Task: estimate the hybrid DFT (HSE06) result for a random mixed crystal of Hg₀.₈₈₆Zn₀.₁₁₄Se (space group F4̄3m).
Answer: computed SOC-corrected band gap 0.00 eV and computed bandgap bowing coefficient b 0.29 eV

Q: What does PBE0 give for A15 triniobium germanide?
A: The unit cell dimension a is 5.126 Å.
When Nb3Ge (Pm-3n) is measured, a = 5.143 Å (A15, CVD, unirradiated, about 76 at% Nb, X-ray diffraction).

Q: What does hybrid DFT (HSE06) give for LaF₃ (lanthanum trifluoride) (space group Pmmn)?
A: The computed direct band gap is 8.80 eV and the computed SOC-corrected band gap is 8.79 eV.
Measurements on LaF3 (P-3c1) find a band gap of 11.2 eV (at an unstated temperature) and a band gap of 10.0 eV (approximate value).

Q: What does r²SCAN+rVV10 give for ZrW2N4 (space group Pnnm)?
A: The volume is 11.3 Å³/atom.

Task: estimate the strained cells' levels (r²SCAN, without spin-orbit coupling) result for Cu₂ZnSiTe₄ (space group I4̄).
Answer: electron deformation potential 4.1 eV

Task: estimate the r²SCAN+rVV10 with HSE06 band edges result for the Fm3̄m SrO(100)/R3̄m GeSb₂Te₄(0001) interface.
Answer: hole barrier from SrO into GeSb₂Te₄ -0.714 eV and electron barrier from GeSb₂Te₄ into SrO 3.83 eV

Task: estimate the r²SCAN+rVV10 result for ScNpCl₆ (space group C2/m).
Answer: volume 27.4 Å³/atom

Task: estimate the hybrid DFT (HSE06) result for CH₃NdO₇S (space group P4₃) (remark: 4f levels left out).
Answer: computed direct band gap 6.45 eV

Q: What does DFT (r2SCAN) give for a (110)-oriented surface of Li₃TaO₄ (trilithium tantalate) (space group Pmn2₁) (top layer Li, then O and Li)?
A: The onset of empty surface states below the bulk CB edge is 0.18 eV and the mean of the two principal surface stresses (tension positive) is -0.3 N/m.

Q: What does DD-RSH-CAM give for an oxygen-site vacancy (v_O) in alpha-vanadia (space group Pmmn) (Wyckoff 4e, x = 0.25, y = 0.1, z = 0.49) (remark: further charges may be stable)?
A: The (+2/+1) thermodynamic transition level above the valence band edge is 1.77 eV and the (+2/+1) thermodynamic transition level below the conduction band edge is 2.71 eV.

Q: What does SG4 give for AlGa₃Te₆ (space group R3̄)?
A: The computed VBM–CBM gap is 0.00 eV.

Task: estimate the DFT (r2SCAN) result for RhIrPd₂ (space group R3m).
Answer: ratio of absorption cross-section to particle volume for a small sphere suspended in water at wavelengths of 400 to 700 nm 9.2 μm²/μm³ and ratio of absorption cross-section to particle volume for a small sphere suspended in water at wavelengths of 700 to 1350 nm 2.1 μm²/μm³

Task: estimate the HSE06+SOC result for p-type transport in Sc₃AlO₆ (space group R3̄).
Answer: largest ratio of power factor to scattering time at 300 K 24 ×10¹⁰ W/(m K² s), largest ratio of power factor to scattering time at 600 K 29 ×10¹⁰ W/(m K² s) and largest ratio of power factor to scattering time at 900 K 31 ×10¹⁰ W/(m K² s)

Task: estimate the DFT (r2SCAN) result for TiV5C4 (space group C2/m).
Answer: incompressibility 232 GPa

Q: What does r²SCAN+U+rVV10 give for KHgMnBr₅ (space group C2/c)?
A: The absolute local spin moment on Mn including SOC is 4.41 μB.

Q: What does DFT (r2SCAN) give for ZrRhP (space group F4̄3m)?
A: The density ρ is 7.063 g cm⁻³, the average nearest-neighbor distance is 2.581 Å, the unit cell dimension a is 5.960 Å and the ⟨d_NN⟩ (P site, 4-fold coordination) is 2.581 Å.

Q: What does r²SCAN+rVV10 give for BaAg₂S₂ (space group I4₁/amd)?
A: The ∂E_g/∂p is -39.8 meV/GPa, the computed volume deformation potential of the band gap a_V is 1.57 eV, the computed hydrostatic deformation potential of the lowest direct gap (dE/d ln V) is 1.32 eV and the bulk modulus B is 39.4 GPa.

Q: What does r²SCAN+U give for a random mixed crystal of Sr₂V₀.₅Ti₀.₅O₄ (space group I4/mmm)?
A: The average V–O nearest-neighbor distance is 1.94 Å and the average Ti–O nearest-neighbor distance is 1.96 Å.

Task: estimate the PET-OMat-S (machine-learned potential) result for a neutral chromium-site vacancy (V_Cr) in CrAl₂ (space group Cmcm) (chromium-rich, 48 atoms/cell) (remark: doubtful: it relaxed to a cell whose proportions differ from the given one's by over 8%).
Answer: E_form 1.15 eV

Task: estimate the DFT (r2SCAN) result for La₂Ag₃InGa₄ (space group P4̄m2).
Answer: free-carrier plasma frequency 4.56 eV, RMS Fermi velocity 6.60 ×10⁵ m/s, ρ_0 × λ 16.7 ×10⁻¹⁶ Ω m², lowest plasma frequency ω_p 3.51 eV, highest plasma frequency ω_p in any direction 5.00 eV and ρλ product along the best axis 13.8 ×10⁻¹⁶ Ω m²

Task: estimate the r²SCAN+rVV10 result for Fm-3m ZrO2(110) on P-31m Li2ZrF6(10-10).
Answer: work per unit area to separate the interface into two free surfaces 0.99 J m-2, minimum interfacial distance 1.88 Å and interface dipole -0.14 eV

Q: What does DFT (r2SCAN) give for TmBi₂O₄Cl (space group P4/mmm)?
A: The ab-plane hole mass is 0.95 m_0 and the m*_h,∥c is 1.2 m_0.

Q: What does DFT (r2SCAN) give for CoPt (space group Pnma)?
A: The longitudinal wave velocity of the polycrystalline aggregate is 4.601 km/s, the isotropic aggregate V_S is 2.193 km/s and the Debye temperature from elastic constants is 309.6 K.

Task: estimate the r²SCAN+U result for bixbyite-type iron sesquioxide.
Answer: volume 10.4 Å³/atom
In experiments on Fe2O3 (R-3c), the volume is 10.06 Å³/atom (diffraction).

Q: What does r²SCAN+rVV10 give for Ba₂ZnS₃ (space group Pnma)?
A: The pressure coefficient of the highest-frequency mode is 4.8 cm-1/GPa, the Grüneisen parameter of the highest-frequency mode is 0.74, the lowest mode Grüneisen parameter γ_i, excluding modes below 50 cm-1 is 0.73 and the modulus of volume elasticity is 50 GPa.

Task: estimate the r²SCAN+rVV10 result for a film of Fm3̄m InTe(100) on Pm3̄m SrTiO₃(100) (remark: this method failed a lab check: work of separation).
Answer: work per unit area to separate the interface into two free surfaces 0.55 J m-2

Task: estimate the rev-vdW-DF2 result for 1T-TaS2 (space group P-3m1).
Answer: DOS within ~0.2 eV of E_F 0.490 states/eV per atom, ⟨v_F⟩ 5.367 10⁵ m/s, modulus of rigidity (Hill average) 36.75 GPa, E_VRH 88.35 GPa, elastic modulus C11 176.8 GPa and elastic modulus C12 32.41 GPa

Q: What does r²SCAN+SOC give for conduction-band electrons in MgHgZn₂Se₄ (space group I4̄2m)?
A: The largest ratio of power factor to scattering time at 300 K is 1.4 ×10¹⁰ W/(m K² s), the largest ratio of power factor to scattering time at 600 K is 3.9 ×10¹⁰ W/(m K² s) and the largest ratio of power factor to scattering time at 900 K is 7.0 ×10¹⁰ W/(m K² s).

Task: estimate the DFT (r2SCAN) result for Ba₂Pt₄AuAs₃ (space group P4̄m2).
Answer: CIE L* 76, color coordinate a* -4, color parameter b* 9 and chroma in the CIE L*a*b* colour space 10

Task: estimate the DFT (PBEsol) result for Cu3AsS4 (space group P-43m) (+0.8% biaxial strain in the (001) plane).
Answer: lowest q = 0 optical phonon frequency ν_opt (minus sign if imaginary) 80.87 cm⁻¹

Q: What does r²SCAN+rVV10 give for Cs₂Pu₃Br₈ (space group C2/m)?
A: The magnetisation μ_0M is 0.41 T and the spin polarisation at the Fermi level is 100 %.

Task: estimate the DFT (r2SCAN) result for Li₃VO₄·6H₂O (space group R3).
Answer: mean atoms-in-molecules (AIM) basin volume for Li 3.2 Å3, mean atoms-in-molecules (AIM) basin volume for V 7.6 Å3, mean atoms-in-molecules (AIM) basin volume for O 19.2 Å3 and mean atoms-in-molecules (AIM) basin volume for H 1.6 Å3